{"formula": "Rb2SrPu3O12", "sg": "P-1", "xc": "r²SCAN", "V/N [A^3/atom]": 16.8}
{"formula": "Nd2MgSnO6", "sg": "P21/c", "xc": "r²SCAN", "V/N [A^3/atom]": 12.7}
{"formula": "AgZnInSe3", "sg": "C2221", "xc": "HSE", "V/N [A^3/atom]": 26.4}
{"formula": "LiMgCr6GaC3", "sg": "P312", "xc": "r²SCAN", "V/N [A^3/atom]": 12.7}
{"formula": "CdAl2SnAs4", "sg": "I-4", "xc": "r²SCAN", "V/N [A^3/atom]": 25.3}
{"formula": "CaAgCl4", "sg": "I4/mcm", "xc": "optB88-vdW", "V/N [A^3/atom]": 24.5}
{"formula": "ordered Rb1.5K0.5Te", "sg": "P-4m2", "xc": "r²SCAN+rVV10", "V/N [A^3/atom]": 49.3}
{"formula": "Cd2SeO", "sg": "Cm", "xc": "GGA-PBEsol", "V/N [A^3/atom]": 20.6}
{"formula": "ZnAg", "sg": "I41/amd", "xc": "HSE", "V/N [A^3/atom]": 16.1, "experiment": "ZnAg (Pm-3m): volume 15.72 Å³/atom (diffraction)"}
{"formula": "PbCd5Te5S", "sg": "R3", "xc": "r²SCAN", "V/N [A^3/atom]": 34.8}
{"formula": "delta′-NbN", "sg": "P63/mmc", "case": "uniaxial strain ∥ [0001]: +1.6%", "xc": "GGA-PBEsol", "V/N [A^3/atom]": 10.5, "experiment": "unstrained NbN (P63/mmc): volume 10.55 Å³/atom (diffraction)"}
{"formula": "HfV2N", "sg": "Cmmm", "xc": "BLYP", "V/N [A^3/atom]": 13.8}
{"formula": "Ti2ReZn", "sg": "Fm-3m", "xc": "r²SCAN", "V/N [A^3/atom]": 15.1}
{"formula": "Sc2O3", "sg": "R-3", "xc": "r²SCAN", "V/N [A^3/atom]": 12.3, "experiment": "Sc2O3 (Ia-3): volume 11.89 Å³/atom (296 K, diffraction)"}
{"formula": "Nb3CuAu2Zn6", "sg": "Cmmm", "xc": "optB88-vdW", "V/N [A^3/atom]": 15.4}
{"formula": "TlCu2OsCl8", "sg": "P-1", "xc": "r²SCAN+rVV10", "V/N [A^3/atom]": 24.2}